Calculated properties

Calculations on V5Mn4Ru (P4/mmm) with r²SCAN yield a 3d orbital population per V atom (occupied states) of 3.9, an occupied V 3d band center relative to the Fermi level of -2.12 eV, a 3d orbital population per Mn atom (occupied states) of 5.8, an occupied Mn 3d band center relative to the Fermi level of -2.56 eV, a 4d orbital population per Ru atom (occupied states) of 7.3 and an occupied Ru 4d band center relative to the Fermi level of -3.42 eV. Calculations on Ge4As7N (R3) (lattice parameters set to Si4As7N values) with PET-OMat-S (machine-learned potential) yield a min. optical phonon freq. at Γ (imag. as negative) of -34.07 cm-1. With r²SCAN+U, we obtain for BaCeO2I (Cmcm) a m_e* of 0.97 m₀. With r²SCAN+rVV10 on a learned potential's paths, we obtain for Na diffusion via vacancies in NaGaCl4 (P212121) (ion charge: 1, path: the easiest) an activation barrier for hopping of 0.60 eV. With r²SCAN+U, we obtain for Gd2Ni2O5 (P4/mmm) a computed E_gap of 1.10 eV. Calculations on glassy SiNH (atomic ratio Si:N:H = 77:11:12, 2.346 g/cm3) with r²SCAN+rVV10 (remark: a learned potential made the glass) yield a minimum thermal conductivity at room temperature (Cahill-Pohl model) of 1.1 W/m·K, a high-temperature minimum thermal conductivity (Cahill model) of 1.4 W/m·K, a longitudinal sound velocity of 7.73 km/s and a S-wave velocity of 4.39 km/s. With isotropic Eliashberg theory in r²SCAN, we obtain for NaCl-type ZrAs an isotropic Eliashberg T_c (r2SCAN, SOC-corrected where applicable) of 7.1 K. With HSE, we obtain for a substitutional Sr impurity at the Na site in KNa2Au3As2 (R-3m) (1/8 substitution) (remark: doubtful) an energy of substitution of -0.64 eV. Calculations on Zn2(SeO3)F2 (Pnma) with r²SCAN yield a Fröhlich electron-phonon coupling parameter for holes of 8.44 and a mean energy of the longitudinal polar phonons of 53 meV. Calculations on Y4GeAsS2 (P2/m) with r²SCAN yield a computed E_gap of 0.00 eV. Calculations on Au3Al5 (Pmmm) with GGA-PBEsol yield a density of electronic states g(E) within roughly 0.2 eV on either side of the Fermi level of 0.338 states/eV per atom. With a dielectric-dependent hybrid + SOC, we obtain for PbZrO3/KTaO3 (substrate: La0.5Bi0.5Sc0.75In0.25O3(001)) (remark: this method failed a lab check: barrier for electrons) a band offset CBM(KTaO3) − CBM(PbZrO3) of -0.634 eV. With r²SCAN, we obtain for GaIn4As4N (Imm2) an average distance from As to its 4 nearest neighbors of 2.597 Å. With r²SCAN, we obtain for the (010) surface of Mg3Ag2Ga9 (Immm) (remark: perhaps lowered by a distortion) a specific surface energy of 0.69 J/m2. With r²SCAN, we obtain for the (100) surface of KBaAsO4 (Pnma) (ending in K over O, 2 O, As and BaO) a specific surface energy of 0.60 J/m2. Calculations on ordered CdSe0.8Te0.2 (R3m) (-0.5% (11-20) biaxial strain) with r²SCAN yield a computed E_gap of 0.45 eV. Experimentally, CdSe0.8Te0.2 (alloy, P63mc) has a band gap of 1.56 eV (film, optical absorption). Calculations on PuHfO3 (Pnma) with r²SCAN+U yield a hafnium electric field gradient (V_zz) of -2.67 ×10²¹ V/m², an electric field gradient asymmetry η at the hafnium nucleus of 0.43, a Hf quadrupolar coupling constant C_Q (absolute value) of 218 MHz and a highest ν_NQR(Hf) of 45.8 MHz. Calculations on Sr2ScSbO6 (P21/c) (at 300 kelvin) with r²SCAN yield a phononic part of the thermal conductivity for heat flow along the crystallographic a axis of 3.4 W/m·K, a phonon thermal conductivity along b of 3.8 W/m·K and a κ_L along c of 3.3 W/m·K. With HSE, we obtain for IrSb3 (Im-3) a computed minimum direct band gap of 0.68 eV, a computed E_gap with SO coupling of 0.69 eV and a computed minimum direct band gap with spin-orbit coupling of 0.69 eV. Calculations on CaZrAs2 (R3m) with r²SCAN yield a small-sphere absorption in water over the 400–700 nm range of 15 μm²/μm³ and a small-sphere absorption in water over the 700–1350 nm range of 5.1 μm²/μm³. Calculations on Zn3MnSe4 (P-43m) with r²SCAN yield a maximum local magnetic moment of 4.28 μ_B, a magnetic polarization J of 0.00 T and an energy gain of the FM state over the most stable alternative spin configuration of -10 meV per magnetic atom. With r²SCAN, we obtain for BaCaPb (Pnma) (at 600 kelvin) a phononic part of the thermal conductivity for heat flow along the crystallographic a axis of 0.67 W/m·K, a phonon thermal conductivity along b of 0.92 W/m·K and a κ_L along c of 0.72 W/m·K. With r²SCAN, we obtain for Y3Mg3RhCuGa (P-6) an unscreened intraband plasma energy of 3.49 eV, a minimum unscreened ħω_p over polarizations of 2.75 eV, an energy of the lowest plasmon mode of 12.53 eV, a −ε′/ε″ (633 nm) of 0.19, a solar absorptance α_s (opaque) of 36 % and a daylight transmittance of a 10 nm film of 23 %. With r²SCAN, we obtain for the 99Ru Mössbauer resonance in TiRuSi (Pnma) a Ru Mössbauer shift δ (w.r.t. Ru metal) of -0.13 mm/s, a quadrupolar coupling constant at the Ru nucleus of 0.25 mm/s, a ruthenium electric field gradient (V_zz) of 3.24 ×10²¹ V/m² and an electric field gradient asymmetry η at the ruthenium nucleus of 0.88. With r²SCAN, we obtain for AgIn3 (Pm-3m) a V/N of 25.3 Å3/atom. Calculations on TiGe (Pnma) with r²SCAN yield a formation enthalpy of -0.63 eV per atom. Calculations on InGaY4N6 (Cm) with r²SCAN yield a min. optical phonon freq. at Γ (imag. as negative) of 88.09 cm-1, an average electronic part of the relative permittivity of 6.389 and a zero-frequency electronic refractive index (directional average) of 2.528. Calculations on a substitutional F impurity at the O site in Lu2Ti4O11 (C2/c) (8f site at (0.13, 0.2, 0.95), most favorable growth conditions for the defect) with r²SCAN with HSE06 band edges (remark: further charges may be stable) yield a defect formation energy of the +1 charge state for E_F at the valence band edge of -3.41 eV. Calculations on Sr7Bi3O2 (I4/mmm) with HSE yield a density of electronic states g(E) within roughly 0.4 eV on either side of the Fermi level of 0.342 states/eV per atom. With EAM (force field), we obtain for Zr2Co2Ag (Immm) (-0.75% (001) biaxial strain) (remark: doubtful: it relaxed to a cell whose proportions differ from the given one's by over 8%) a min. optical phonon freq. at Γ (imag. as negative) of 27.05 cm-1. With r²SCAN, we obtain for Ti5Bi (P-62m) an absorptive part ε_2 of the interband dielectric function averaged from 800 to 2500 nm of 38. With r²SCAN+rVV10 shifted to the HSE06 gap, we obtain for Li2PbTcCl8 (P-1) a computed onset–gap separation (E_onset − E_gap) of 0.02 eV, a photon energy hν at the 10 per micron onset of direct absorption of 2.70 eV, an α_dir(589 nm) of 0.00 per μm and a photovoltaic efficiency limit of a 0.5 μm film from direct optical transitions of 9.3 %.